Calculations on Ru₃Ti (Pm-3m) with r2SCAN meta-GGA yield a theoretical density of 10.41 g/cm^3, a ΔE vs. competing phases of 215 meV atom⁻¹, a cohesion energy of 6.10 eV/atom and a total DOS at the Fermi energy of 1.05 per eV per atom.

Calculations on PbSrF₄ (P4/mmm) with PET-OMAD-S (machine-learned potential) yield a bulk elastic modulus of 74 GPa.

With GGA-PBE, we obtain for IrLa (Fm-3m) a theoretical density of 10.59 g/cm^3, a ΔE vs. competing phases of 236 meV atom⁻¹, a cohesion energy of 6.23 eV/atom and a total DOS at the Fermi energy of 0.12 per eV per atom.

As measured, NiSi2 (Fm-3m) has a volume of 13.17 Å³/atom (diffraction). With DFT-LDA, we obtain for nickel disilicide (Fm-3m) a volume of 12.8 Å^3/atom.

With HSE06 hybrid DFT, we obtain for praseodymium aluminate (R-3c) (remark: 4f levels left out) a calculated Eg^dir of 5.63 eV.

Calculations on ordered PdSi₀.₅Ge₀.₅ (Pmc2₁) (SL with (m, n) = (1, 1)) with GGA-PBEsol yield a mean interatomic distance between silicon and its 8 nearest neighbouring atoms of 2.612 Å.

Calculations on Na2MnP (P4/nmm) with r2SCAN meta-GGA yield an enthalpy of formation of -0.51 eV/atom.

As measured, Rb2Se (Fm-3m) has a = 8.019 Å (diffraction) and a density of 3.22 g/cm³. With GGA-PBEsol, we obtain for antifluorite rubidium selenide (Fm-3m) a cell length a of 7.956 Å, a theoretical density of 3.296 g/cm^3 and a nearest-neighbor distance averaged over all atoms of 3.445 Å.

Calculations on Sn₄VS₉Se (P3m1) (+2.4% biaxial strain parallel to (0001)) with DFT-LDA yield a calculated electronic band gap of 0.00 eV.

Calculations on hcp magnesium (+0.5% biaxial strain parallel to (0001)) with EAM (force field) yield a lowest zone-center optical phonon frequency (negative if imaginary) of 113.3 1/cm.

With GGA-PBEsol, we obtain for Al₄PN₃ (R3m) an elastic stiffness constant C33 of 342.9 GPa, an elastic stiffness constant C44 of 46.02 GPa, a ν (Hill average) of 0.306, a Vickers hardness predicted by an empirical model of 9.971 GPa, a polycrystalline longitudinal sound velocity of 8.817 km/s and a shear sound speed (polycrystalline) of 4.664 km/s.

Calculations on ReHf₂ (I4/mmm) with GGA-PBE yield a theoretical density of 15.51 g/cm^3, a cohesion energy of 7.06 eV/atom and a total DOS at the Fermi energy of 1.26 per eV per atom.

Calculations on ordered Cs₀.₅Na₀.₅As (P2₁2₁2₁) with r2SCAN meta-GGA yield an enthalpy of formation of -0.57 eV/atom.

With r2SCAN+rVV10, we obtain for RbNa2Au3Bi2 (P-3m1) an enthalpy of formation of -0.22 eV/atom.

Measurements on ZrN (Fm-3m) find a plasma energy of 7.66 eV (film, 295 K, Drude-Lorentz fit to published optical spectra). With GGA-PBEsol, we obtain for rock salt zirconium nitride (Fm-3m) an electronic density of states near the Fermi level (within about 0.4 eV) of 0.321 states/eV per atom, a direction-averaged Drude plasma frequency of 8.923 eV and a (ρλ)_avg over directions of 6.580 10⁻¹⁶ Ω m².

Calculations on RhGaCl₆ (R-3) (treated as non-magnetic) with r2SCAN meta-GGA yield a theoretical density of 3.88 g/cm^3 and a cohesion energy of 2.93 eV/atom.